With r2SCAN+rVV10, we obtain for C8H8Cl2CoN4 (space group I4122, tetragonal) a distance to the convex hull of 223 meV per atom, a crystal binding energy relative to isolated atoms of 4.81 eV per atom and a density ρ of 1.84 g/cm^3. Experimentally, CuSeO3 (Pnma) has a saturation moment per atom of 0.14 μB (powder, magnetometry). Calculations on perovskite copper selenite with r2SCAN meta-GGA yield a magnetic moment per atom of 0.20 Bohr magnetons per atom. Calculations on AgBS2 (space group R3c, rhombohedral) with r2SCAN+rVV10 yield a bulk elastic modulus of 37 GPa. Calculations on BiGaTeO6 (space group P-31c, trigonal) with r2SCAN shifted to the HSE06 gap yield a long-wavelength limit of the optical refractive index n∞ of 2.09, a high-frequency dielectric constant of 4.39, an index of refraction n for 589 nm light of 2.16, an optical birefringence (λ → ∞) of 0.006, a birefringence at 589 nm of 0.010 and an Abbe's number of 24. With HSE06 hybrid DFT, we obtain for N incorporated on the O sublattice neighboring Cu incorporated on the Zn sublattice (NO–CuZn) in wurtzite zinc oxide a metastable charge-state transition level (+2/+1) referenced to the VBM of 0.94 eV, a metastable charge-state transition level (+2/+1) under the CBM of 1.60 eV, a metastable charge-state transition level (+1/0) referenced to the VBM of 0.58 eV and a metastable charge-state transition level (+1/0) under the CBM of 1.95 eV. With r2SCAN+rVV10, we obtain for Fm-3m MgO(100) on P63/mmc WSe2(0001) a W_sep of 0.425 J/m², a closest atomic contact across the interface of 3.11 Å and an interfacial dipole of -0.153 eV. With r2SCAN+rVV10, we obtain for CaAs (space group P63/mmc, hexagonal) an interband contribution to ε2 at 0.5 eV of 0.00, an interband contribution to ε2 at 0.75 eV of 0.00, an interband contribution to ε2 at 1 eV of 0.00, an interband contribution to ε2 at 1.25 eV of 0.04, an interband contribution to ε2 at 1.5 eV of 0.08 and an interband contribution to ε2 at 2 eV of 0.26. With r2SCAN with HSE06 band edges, we obtain for the B vacancy (VB) in calcite-type indium borate (under the most favorable growth conditions for the defect) (remark: further charges may be stable) a defect formation energy of the +2 charge state for EF at the valence band edge of 1.50 eV, a defect formation energy of the +1 charge state for EF at the valence band edge of 2.50 eV, a defect formation energy of the 0 charge state for EF at the valence band edge of 5.17 eV, a defect formation energy of the -1 charge state for EF at the valence band edge of 7.73 eV, a defect formation energy of the -2 charge state for EF at the valence band edge of 10.63 eV and a defect formation energy of the -3 charge state for EF at the valence band edge of 14.22 eV. With r2SCAN meta-GGA, we obtain for Sr5Al6 (space group P-6m2) a Fermi-level DOS projected onto Sr 4d orbitals (per eV per Sr atom) of 0.50 and a Fermi-level DOS projected onto Al 3p orbitals (per eV per Al atom) of 0.56. Calculations on Sr incorporated on the Ga sublattice (SrGa) in ordered Ga0.125Al0.875N (space group Cm, monoclinic) with the study of a defect (r2SCAN, along one configuration coordinate) yield a FWHM of the defect emission band at room temperature of 0.58 eV and a HR factor of the defect of 10.1. With r2SCAN meta-GGA, we obtain for K5Li2EuF10 (space group Pnma, orthorhombic) a distance to the convex hull of 0.0 meV per atom, a crystal binding energy relative to isolated atoms of 4.27 eV per atom and a density ρ of 3.41 g/cm^3. Calculations on YRuSn2 (space group Cmcm) with r2SCAN meta-GGA yield a Sn 5p electron count per atom (filled states) of 2.7 and a tin 5p band centre (filled states only, Fermi level at zero) of -3.20 eV. Calculations on bilayer NbSe2 with r2SCAN+rVV10 yield an out-of-plane interlayer force constant per unit area of 72.0 GPa/nm, an interlayer sliding stiffness of 22.8 GPa/nm and a z_min(upper-layer nuclei) − z_max(lower-layer nuclei) of 3.035 Å. With anisotropic Eliashberg theory in r2SCAN, we obtain for ScZrMo2C4 (space group P-3m1, trigonal) (spin-orbit: if heavy) an anisotropic Eliashberg Tc (r2SCAN, with any spin-orbit correction) of 16.6 K. With CCSD(T) embedded in RPA+, we obtain for Mn_i diffusion in 3C-silicon carbide (singly positive) (remark: At the highest saddle the closed shell isn't the lowest electronic state; If the spin changes on the way, to 4 unpaired electrons, the barrier in r2SCAN could be as low as 2.45 eV; If the spin changes on the way, to 4 unpaired electrons, the barrier in HSE06 could be as low as 2.24 eV; If the spin changes on the way, to 2 unpaired electrons, the barrier in r2SCAN in the smaller cell could be as low as 3.25 eV; this method missed its lab check) a migration energy Em for 3D transport of 4.04 eV. Calculations on electrons in Al2Se5 (space group C2/m) with HSE06 with spin–orbit coupling yield a (S²σ/τ)_max at room temperature subject to abs(S) ≥ 100 μV/K of 11 ×10¹⁰ W/(m K² s). Calculations on Sr6P3N (space group R-3, rhombohedral) (300 K) with r2SCAN+rVV10 yield a cubic anharmonicity of the forces at classical thermal amplitudes as a percentage of the harmonic term of 18, a four-phonon scattering as a percentage of all scattering of heat-carrying phonons of 6 and an off-diagonal contribution to lattice thermal conductivity in percent of 10. With r2SCAN meta-GGA, we obtain for Y3AgAu2 (space group P4/mmm, tetragonal) a Bader partial charge averaged over Y sites of 1.69 e, a Bader partial charge averaged over Ag sites of -1.48 e and a Bader partial charge averaged over Au sites of -1.80 e. Calculations on PdSnBi (space group R-3m, rhombohedral) with rVV10 yield a C33 of 75.81 GPa, a C44 of 13.55 GPa, a Poisson's ratio (Voigt–Reuss–Hill average) of 0.451, a vL (polycrystal) of 2.962 km/s, a S-wave velocity of the polycrystalline material of 0.886 km/s and a θD from the mean sound velocity of 101.5 K. With r2SCAN+rVV10, we obtain for PbSiGe2 (space group Amm2) an atomic volume of 26.1 Å^3/atom. Calculations on Ba2Ta15O32 (space group R-3) (at 300 K) with r2SCAN meta-GGA (remark: metallic, and in good metals electrons carry most of the heat; the lattice part leaves out scattering by electrons, so may be too high) yield an a-axis κph within one 100 nm crystallite of 1.9 W/(m·K), a κL ∥ b (within one 100 nm grain) of 1.9 W/(m·K) and a lattice thermal conductivity along the c axis within a single 100 nm grain of 1.4 W/(m·K). With r2SCAN meta-GGA, we obtain for HfNb3Mn4 (space group P4/mmm, tetragonal) an enthalpy of formation of 0.01 eV per atom. With r2SCAN+U, we obtain for SrV3O7 (space group Pmmn) a bulk elastic modulus of 53 GPa. With r2SCAN meta-GGA, we obtain for Y2ScInN4 (space group Cmmm, orthorhombic) (-3% uniaxial deformation along [010], cell otherwise fixed) a calculated lowest direct bandgap of 1.152 eV.